Calculated properties

| Formula | Symmetry | Case | Functional | Remark | Result | lab value |
|---|---|---|---|---|---|---|
| CoSn8 | P-62m | - | DFT-r2SCAN | - | bulk elastic modulus 50 GPa | - |
| CuY2Ge3 | Fmmm, #69 | - | DFT-r2SCAN | - | Drude plasma frequency 3.08 eV; vF,rms 5.20 ×10⁵ m/s; ρλ 28.7 ×10⁻¹⁶ Ω m²; smallest intraband plasma frequency 2.85 eV; maximum plasma frequency 3.38 eV; resistivity–mean free path product along the best axis 25.3 ×10⁻¹⁶ Ω m² | - |
| PuRb2Si3O9 | P6_3/m, #176 | - | r2SCAN+U | - | VBM offset between the two spin channels 0.91 eV; absolute difference between majority- and minority-spin CBM energies 0.98 eV | - |
| crystalline W3Zr on amorphous Al2O3 with 2 O/nm² between them | - | - | DFT-r2SCAN | a learned potential made the glass; this method failed its lab check | gate electrode EWF 4.049 eV | - |
| ordered ZnSe0.5S0.5 | P-4m2, #115 | - | DFT-r2SCAN | - | pressure dependence ∂νi/∂P of the highest-frequency vibration 5.7 cm-1/GPa; Grüneisen parameter of the highest-frequency mode 1.43; smallest Gruneisen parameter of phonon modes at 50 cm-1 and above -0.8; modulus of volume elasticity 71 GPa | - |
| BiBaTe2F | P4/nmm, #129 | - | r2SCAN with spin–orbit coupling | - | spin-orbit-induced spin splitting in the valence band 0.00 meV; k-linear spin-splitting coefficient of the valence band 0.00 eV Å; energy separation of the spin-split conduction bands 0.00 meV; conduction-band spin-splitting constant α 0.00 eV Å | - |
| cubic In5AgS8 | - | - | DFT-HSE06 | - | computed band gap 0.95 eV | In5AgS8 (alloy, Fd-3m): band gap = 1.8 eV (optical absorption) |
| Ru3Hf2Sb2 | R3m, #160 | at 300 K | DFT-r2SCAN | - | phononic part of the thermal conductivity 10 W/mK; lattice thermal conductivity κl in the absence of isotopic disorder 11 W/mK; lattice thermal conductivity of a polycrystal with 100 nm grains 6.4 W/mK; thermal diffusivity due to phonons 4.7 mm²/s; constant-volume heat capacity 2.17 MJ/(m³ K); heat-capacity-weighted mean anharmonic linewidth relative to frequency (%) 0.47 | - |
| As2SeS2 | Pnma, #62 | - | DD-r2SCANH with spin-orbit coupling | - | computed band gap 3.03 eV | As2SeS2 (amorphous): optical gap = 1.79 eV (298 K, glass; edge at 15% transmission, 0.178 cm thick (absorption about 8 cm-1), optical transmission) |
| GaNi9As2 | P4/mmm, #123 | - | DFT-r2SCAN | - | optical dielectric constant (real part, 633 nm) -18; optical dielectric constant (imaginary part, 633 nm) 27 | - |
| Pt2PdSrO6 | Cmmm, #65 | at 600 K | DFT-r2SCAN | - | phonon frequency at which cumulative κ_lat reaches 50% of the total 68 cm-1; phonon frequency at which cumulative κ_lat reaches 90% of the total 201 cm-1 | - |
| Rh3Zr2Mg2 | R-3m, #166 | - | DFT-r2SCAN | - | distance between the nearest zirconium and rhodium atoms 2.66 angstrom; distance between the nearest magnesium and rhodium atoms 2.70 angstrom | - |
| LiNd2HO3 | Immm | - | DFT-HSE06 | 4f levels left out | computed band gap 3.07 eV | - |
| ordered Zn0.5Hg0.5Se | P3m1, #156 | - | PBE0 | - | computed minimum direct band gap 1.216 eV | - |
| TiYB4 | Pmma, #51 | 2 + 2 superlattice | DFT-PBEsol | - | enthalpy of formation -0.76 eV/atom | - |
| ScFeBa2O5 | Cmc2_1, #36 | - | r2SCAN+U | - | enthalpy of formation -2.88 eV/atom | - |